DFT results

| formula | symmetry | case | expt. | functional | remark | result |
|---|---|---|---|---|---|---|
| HfMnN2 | I41/amd | - | - | r²SCAN | - | unscreened Drude ħω_p 4.17 eV; minimum unscreened plasma energy over polarizations 2.69 eV; lowest plasmon energy 15.89 eV; solar absorptance at zero transmittance 64 %; T_vis of a 10 nm film 73 %; hyperbolic bandwidth 0.09 eV |
| C14H15NO3 | P21 | - | - | r²SCAN+rVV10 | - | VB1–VB2 splitting 0.06 eV |
| CuS2(100) [Pa-3] on top of BaZrO3(100) [Pm-3m] | - | - | - | r²SCAN+rVV10 | this method failed a lab check: work of separation | work per unit area to separate the interface into two free surfaces 0.69 J/m^2 |
| Rh3Mg3As | R-3m | - | - | r²SCAN | metallic, and in good metals electrons carry most of the heat | ratio of bulk modulus to shear modulus 2.15; speed of sound (longitudinal) 5.43 km s⁻¹; shear wave velocity 2.91 km s⁻¹; mean sound speed 3.25 km s⁻¹; Debye temperature θD 384 K; minimum lattice contribution to the thermal conductivity 0.98 W/m-K |
| MnCdHg2O6 | P-1 | - | - | r²SCAN+U | - | E_above_hull 120 meV per atom; mass density 7.26 g/cm³; formation energy per atom including spin-orbit coupling -0.927 eV atom⁻¹ |
| Ga2Mg2S5 | P-3m1 | T = 300 K | - | r²SCAN+rVV10 | - | κL 9.9 W/m-K; κL (isotopically pure) 10 W/m-K; phonon thermal conductivity for a grain size of 100 nm 6.4 W/m-K; thermal diffusivity due to phonons 5.4 mm²/s; constant-volume volumetric heat capacity ρc_v 1.84 MJ/(m³ K); anharmonic phonon line width in % of frequency (heat-capacity-weighted average) 1.3 |
| SnCa2GeS4 | P2/m | - | - | GLLB-SC | - | electron effective mass m* 0.34 m₀ |
| AuSn4(110) [Ccce] on top of CuI(10-10) [P63mc] | - | - | - | r²SCAN+rVV10 | this method failed a lab check: work of separation | work per unit area to separate the interface into two free surfaces 0.493 J/m^2 |
| PtAg3Au12 | P4/mmm | - | - | r²SCAN | - | Pt 5d orbital occupancy per atom 9.3; normalized first moment of the occupied Pt 5d projected density of states about EF -2.36 eV; Ag 4d orbital occupancy per atom 9.9; normalized first moment of the occupied Ag 4d projected density of states about EF -4.56 eV; Au 5d orbital occupancy per atom 9.8; normalized first moment of the occupied Au 5d projected density of states about EF -4.27 eV |
| C10H14N4O3 | P-1 | under 2 GPa pressure | - | r²SCAN+D3(BJ) | doubtful | mh* (harmonic average over directions) 6.886 m₀ |
| PdNi2Cs2S4 | Fmmm | - | - | r²SCAN+rVV10 shifted to the HSE06 gap | - | n∞ 2.45; high-frequency dielectric constant 5.99; refractive index at 589 nm 2.70; long-wavelength Δn 0.206; Δn at 589 nm 0.232; photon energy at which the direct absorption coefficient reaches 1 μm⁻¹ 2.56 eV |
| Tl3ZnCl5 | I4/mcm | - | - | r²SCAN+rVV10 | - | calculated smallest same-k valence-to-conduction gap with SOC 3.29 eV |
| TiNbO4 | Pc | - | - | r²SCAN+U | - | mass density 4.96 g/cm³ |
| NiAs-type chromium monoselenide | - | - | - | r²SCAN | - | bulk modulus 85 GPa |
| AuNi2Si4 | R-3m | - | - | r²SCAN | - | C11 265 GPa; C12 134 GPa; C13 75.5 GPa; C33 356 GPa; C44 35.2 GPa; C14 -3.1 GPa |
| amorphous Ni0.48Zr0.27P0.25 | - | - | - | r²SCAN | a learned potential made the glass; this method failed its lab check | κ_tot at 600 K 6.87 W/m-K |
| NiMnAs | P-62m | - | - | r²SCAN | metallic, and in good metals electrons carry most of the heat | ratio of bulk modulus to shear modulus 2.30; speed of sound (longitudinal) 4.94 km s⁻¹; shear wave velocity 2.59 km s⁻¹; mean sound speed 2.90 km s⁻¹; Debye temperature θD 361 K; minimum lattice contribution to the thermal conductivity 0.99 W/m-K |
| SrxBa1−xWO4 (x = 0.5) | I41/a | configurationally random alloy | - | HSE06 | - | calculated fundamental gap including spin–orbit effects 6.17 eV; calculated bowing parameter b of the energy gap 0.04 eV |
| AgCaSeF | P4/nmm | - | - | r²SCAN | - | C11 118 GPa; C12 46.1 GPa; C13 46.4 GPa; C33 89.0 GPa; C44 30.1 GPa; C66 33.9 GPa |
| spinel zinc gallium oxide | Fd-3m | Zn vacancy defect | - | HSE06 | further charges may be stable | (2-/-) charge transition level above the VBM 1.49 eV; (2-/-) charge transition level below the CBM 2.91 eV |
| Cd2SrTl3F9 | P-3m1 | - | - | r²SCAN | - | VB1–VB2 splitting 0.02 eV |
| ThOS | P4/nmm | - | volume = 17.62 Å³/atom (100 K, diffraction) | r²SCANh | - | volume 18 Å^3/atom |
| Ta2Fe5AlB2 | P4/mbm | - | - | r²SCAN | - | volume 11 Å^3/atom |
| amorphous Ga0.25Ge0.2As0.24Se0.31 | - | - | - | r²SCAN with HSE06's shift | a learned potential made the glass; this method failed a lab check: Tauc gap, between like materials | calculated Tauc gap 0.906 eV |